Calculated properties

According to MACE-MPA-0 (machine-learned potential), CsSmO2 (R-3m) has a V/N of 20.1 Å³/atom. When CsSmO2 (P63/mmc) is measured, the volume is 19.49 Å³/atom (diffraction). At the r²SCAN+rVV10 level, TaOAt2 (No. 12) shows an effective mass of electrons at an angle of 6° to the crystallographic c axis of 0.65 mₑ, an effective mass of electrons along the crystallographic b axis of 0.70 mₑ and an electron mass in a direction 6° away from the perpendicular to the b–c plane of 3.4 mₑ. At the r2SCAN level, K6SrO4 (No. 186) shows an EFG tensor eigenvalue Vzz for Sr of 0.044 ×10²¹ V/m², an EFG asymmetry parameter η at the Sr site of 0.00, a modulus of the strontium nuclear quadrupole coupling e²Qq/h of 0.322 MHz and a frequency of the uppermost Sr NQR line of 0.054 MHz. At the r2SCAN level, Ba2CuTe3 (No. 62) shows a V/N of 35.2 Å³/atom. At the r2SCAN level, HfCrC (No. 189) shows a d ln M/d ln V of 2.03 and a K of 226 GPa. At the PET-OMAD-S (machine-learned potential) level, Ti2RuZn (No. 123) shows a softest optical mode frequency at q = 0 (negative if unstable) of 142.1 1/cm. At the r2SCAN level, Ta4CoGe (No. 124) shows a C_abs/V of a small sphere in water (400–700 nm) of 9.9 μm²/μm³ and a C_abs/V of a small sphere in water (700–1350 nm) of 4.0 μm²/μm³. According to r²SCAN+rVV10, amorphous Sb55Sn7Se38 (remark: a learned potential made the glass; this method failed its lab check; its conductivities tend to be low) has a kAF (T = 100 K) of 0.169 W/m-K, a kAF (T = 150 K) of 0.178 W/m-K, a kAF (T = 200 K) of 0.181 W/m-K, a kAF (T = 250 K) of 0.183 W/m-K, a kAF (T = 400 K) of 0.185 W/m-K and a kAF (T = 500 K) of 0.185 W/m-K. According to r2SCAN, a neutral vacant vanadium site in scheelite-type scandium vanadate (No. 88) (V-rich regime) has an energy of formation of 12.53 eV. At the DD-RSH-CAM level, an interstitial O atom in α-silicon nitride (No. 159) shows an E(1+/0) - E_VBM of 1.74 eV, an E_CBM - E(1+/0) of 5.55 eV, an E(0/2-) - E_VBM of 3.37 eV and an E_CBM - E(0/2-) of 3.92 eV. At the r2SCAN level, C6H4AgN3O3 (No. 2) shows a r2SCAN gap without SOC of 2.13 eV. At the HSE06+D3 level, Tl2BaTe2 (No. 166) shows a formation energy from the elements of -0.98 eV atom⁻¹. At the PBEsol level, AuPd4NiSn2 (Amm2) shows a D_calc of 12.21 g/cc, an avg. NN distance rNN of 2.743 Å, an a-axis length of 4.575 Å, a length of lattice vector b of 5.664 Å, a lattice constant c of 9.640 Å and a mean distance d_avg of the 12 nearest atoms from the Pd site of 2.807 Å. According to r²SCAN + SOC, free holes in ordered GaAl2O5 (No. 58) (remark: The holes are so heavy that they may hop rather than move in bands, which the calculation assumes) has a maximum S²σ/τ at 300 K of 7.8 ×10¹⁰ W/(m K² s), a maximum S²σ/τ at 600 K of 9.8 ×10¹⁰ W/(m K² s) and a maximum S²σ/τ at 900 K of 10 ×10¹⁰ W/(m K² s). At the r2SCAN level, TiRuB (No. 55) shows a Ti 3d projected DOS at the Fermi level (states/eV per Ti atom) of 0.40, a Ru 4d projected DOS at the Fermi level (states/eV per Ru atom) of 0.28 and a B 2p projected DOS at the Fermi level (states/eV per B atom) of 0.12. According to r²SCAN+U, MgNi3O4 (No. 221) has a maximum magnetic moment on an individual atom of 1.65 μ_B, a μ0M of 0.00 T and a lowest energy among non-FM spin configurations, referenced to FM of -119 meV per magnetic atom.